Computed values

1. YbThGe2O7 (C2): r²SCAN average Bader volume of Yb 15.3 Å³, average Bader volume of Th 19.2 Å³, average Bader volume of Ge 8.0 Å³, average Bader volume of O 16.1 Å³
2. AgTiF5 (Immm): r²SCAN + SOC relaxation-time-normalized electrical conductivity of the undoped crystal at 900 K 0.00024 ×10¹⁸ per Ω m s
3. BaCdIn3 (I-4m2), +1% uniaxial strain along [100]: r²SCAN lowest zone-center optical phonon frequency (negative if imaginary) 30.06 1/cm
4. BaTi4(PO4)6 (R-3), electrons: r²SCAN + SOC (remark: The electrons are so heavy that they may hop rather than move in bands, which the calculation assumes) thermopower at 300 K for a doping level of 1e+18 cm⁻³ -776 uV/K, thermopower at 300 K for a doping level of 1e+19 cm⁻³ -578 uV/K, thermopower at 300 K for a doping level of 1e+20 cm⁻³ -379 uV/K, thermopower at 300 K for a doping level of 1e+21 cm⁻³ -184 uV/K
5. Al5As3S3 (Pmm2): HSE high-frequency dielectric constant 5.96, refractive index 2.44, optical anisotropy Δn 0.089, normal-incidence reflectance below the band gap 0.175, electronic polarizability 37.4 Å³ per formula unit
6. ZrNi6Zn5 (P2/m): r²SCAN imaginary part of the interband dielectric function at 3 eV 14, imaginary part of the interband dielectric function at 5 eV 8.2
7. Mn3Cr2V(PO4)6 (P1): r²SCAN+U principal component of the electric field gradient at the vanadium site -8.58 ×10²¹ V/m², EFG asymmetry parameter η at the V site 0.68, absolute value of the nuclear quadrupole coupling constant of vanadium 10.8 MHz, highest-frequency V NQR line 2.20 MHz
8. PdAg2Au (P4/mmm): r²SCAN plasma frequency 7.02 eV, root-mean-square Fermi velocity 10.8 ×10⁵ m/s, λ × ρ_0 11.2 ×10⁻¹⁶ Ω m², lowest plasma frequency ω_p 6.91 eV, largest principal value of ω_p 7.07 eV, best-axis ρλ 10.9 ×10⁻¹⁶ Ω m²
9. TiTcRhGe (F-43m): r²SCAN calculated lowest direct bandgap 0.20 eV
10. cinnabar HgTe: r²SCAN+rVV10 atomic volume 31 Å³ per atom [measured: HgTe (F-43m): volume 33.85 Å³/atom (diffraction)]
11. ordered Ba3BiSb0.5As0.5 (P2_1/c): r²SCAN+rVV10 stiffness matrix element C11 34.4 GPa, stiffness matrix element C12 22.6 GPa, stiffness matrix element C13 17.3 GPa, stiffness matrix element C22 52.4 GPa, stiffness matrix element C23 17.4 GPa, stiffness matrix element C33 30.2 GPa
12. AgPdO3 (Cmmm): r²SCANh atomic volume 12 Å³ per atom
13. ordered MnCoPdGa0.5Al0.5 (P-4m2): r²SCAN + SOC μ_orb of Co (spins ∥ c) 0.041 μ_B, μ_orb of Co (spins ∥ a) 0.041 μ_B
14. MnScCr2Se6 (R3): r²SCAN Mn local moment 3.94 μ_B, Sc local moment 0.09 μ_B
15. C12H14B2F8N2 (P21/c): r²SCAN+rVV10 electron band mass 17.00 m_e
16. Zn2InPS2 (Imm2): HSE calculated lowest direct bandgap 2.27 eV, bandgap calculated with spin–orbit coupling (SOC) 2.27 eV
17. CsTaB2O6 (Pmn2_1): r²SCAN upper limit of the phonon spectrum 1533 1/cm, highest LO phonon frequency at Γ 1533 1/cm
18. C40 CrSi2, Al-for-Si substitution, in the growth that favours it most: r²SCAN with HSE06 band edges (remark: further charges may be stable) formation energy (charge -1, Fermi level at VBM) 0.38 eV
19. Ni2PtZn (I-4m2): r²SCAN ⟨ε_2^inter⟩ (800–2500 nm) 39
20. NdCoC2 (Cc): r²SCAN maximum ρλ over the transport axes 242 ×10⁻¹⁶ Ω m²
21. TlCr5S8 (C2/m), neutral vacant Cr site (site 3 of 3), 28-atom cell: GGA-PBEsol (remark: not the ground state; doubtful: it relaxed to a cell whose proportions differ from the given one's by over 8%) cell spin magnetic moment 24 μ_B, maximum spin magnetic moment on a single atom 2.623 μ_B
22. crystalline Mo3HfN4–a-ZrO2 interface, with 2 O/nm² at the interface: r²SCAN with HSE06 band edges (remark: a learned potential made the glass; doubtful) barrier height Φ_Bp 3.636 eV
23. Ba2CdIn2O6 (C2/m): MACE-MPA-0 (machine-learned potential) lowest zone-center optical phonon frequency (negative if imaginary) -88.31 1/cm
24. NiInF6 (P-1), at 600 K: r²SCAN+U phonon frequency below which 50% of the heat is carried 51 1/cm, phonon frequency below which 90% of the heat is carried 158 1/cm
25. V2TaC2 (C2/c): GGA-PBEsol formation energy from the elements -0.6 eV per atom
26. W3Ni2Ir2 (Cmmm): r²SCAN W 5d partial density of states at the Fermi level per eV per W atom 0.54, Ni 3d partial density of states at the Fermi level per eV per Ni atom 0.52, Ir 5d partial density of states at the Fermi level per eV per Ir atom 0.35
27. ordered ZnSi0.25Ge0.75O3 (Cm), +3% biaxial strain in the (010) plane: GGA-PBEsol calculated direct band gap 2.604 eV
28. TiMo2Si6 (C222): r²SCAN absolute value of the nuclear quadrupole coupling constant of molybdenum 1.53 MHz, highest-frequency Mo NQR line 0.448 MHz
29. Ti3S5Se (Cm), on the lattice of Ge3S5Se: HSE calculated direct band gap 0.624 eV
30. Na3GaCr2Se6 (C2/m): r²SCAN net magnetization 0.28 T
31. Pb4BiMg2Nb3O20 (Cm): r²SCAN formation energy from the elements -1.9 eV per atom
32. YBiO2S (P3m1): r²SCAN incompressibility 114 GPa